With r2SCAN+rVV10, we obtain for monoclinic GaTlS<sub>2</sub> a V/N of 25 Å^3/atom.

With DFT-r2SCAN, we obtain for BiMgSc<sub>2</sub> (#123) a V/N of 24 Å^3/atom.

With DFT-r2SCAN, we obtain for TiLi<sub>4</sub>O<sub>4</sub> (#63) a V/N of 10 Å^3/atom.

Calculations on Ti3Ni2Cu3 (P-62m) with DFT-r2SCAN yield a V/N of 13 Å^3/atom.

Calculations on Cs3Sr2Br5Cl2 (I4/mmm) with r2SCAN+rVV10 yield a V/N of 42 Å^3/atom.

Calculations on NbAgSi2 (P4/nmm) with HSE03+SOC yield a V/N of 15 Å^3/atom.

Calculations on GaCdAgTe<sub>3</sub> (#9) with r2SCAN+rVV10 yield a V/N of 32 Å^3/atom.

With DFT-r2SCAN, we obtain for Os<sub>2</sub>ZnO<sub>6</sub> (#136) a V/N of 11 Å^3/atom.

Calculations on InZrSeS (#160) with DFT-PBEsol yield a V/N of 23 Å^3/atom.

Calculations on La2Ni2GeSi (P-6m2) with DFT-r2SCAN yield a V/N of 21 Å^3/atom.

With DFT-r2SCAN, we obtain for In<sub>2</sub>GaBAs<sub>4</sub> (#156) a V/N of 23 Å^3/atom.

Calculations on Ba<sub>5</sub>As<sub>3</sub>O<sub>12</sub>S (#11) with DFT-r2SCAN yield a V/N of 18 Å^3/atom.

With DFT-HSE06, we obtain for wurtzite-stannite CdCu<sub>2</sub>SiSe<sub>4</sub> a V/N of 23 Å^3/atom.

Calculations on Pt<sub>5</sub>Pd<sub>5</sub>Nb<sub>2</sub> (#12) with DFT-r2SCAN yield a V/N of 15 Å^3/atom.

With DFT-PBEsol, we obtain for Ti<sub>4</sub>CdCu<sub>3</sub>O<sub>12</sub> (#204) a V/N of 10 Å^3/atom. Experiment gives it a volume of 10.09 Å³/atom (diffraction).

With DFT-r2SCAN, we obtain for CoFe (#38) a V/N of 11 Å^3/atom. In experiments on CoFe (Pm-3m), the volume is 11.66 Å³/atom (diffraction).

Calculations on HfPd5Sn (P4/mmm) with DFT-r2SCAN yield a V/N of 17 Å^3/atom.

Calculations on LiAg4Zn4 (I4/mmm) with r2SCAN+SOC yield a V/N of 15 Å^3/atom.

Calculations on MgRh3B (Pm-3m) with LAK yield a V/N of 14 Å^3/atom.

With DFT-r2SCAN, we obtain for Dy<sub>2</sub>CuS<sub>2</sub>O<sub>14</sub>Te<sub>2</sub> (#2) a V/N of 13 Å^3/atom. Measurements on Dy2CuS2O14Te2 (P-1) find a volume of 13.32 Å³/atom (100 K, diffraction).

Calculations on Mn<sub>5</sub>Ta<sub>4</sub>Hf (#123) with DFT-r2SCAN yield a V/N of 14 Å^3/atom.

Calculations on Y4MnFe3O12 (P21/c) with DFT-r2SCAN yield a V/N of 11 Å^3/atom.

Calculations on Ag<sub>4</sub>V<sub>3</sub> (#191) with PET-MAD-S 1.6 (machine-learned potential) yield a V/N of 16 Å^3/atom.

Calculations on CaO<sub>3</sub> (#41) with DFT-r2SCAN yield a V/N of 12 Å^3/atom.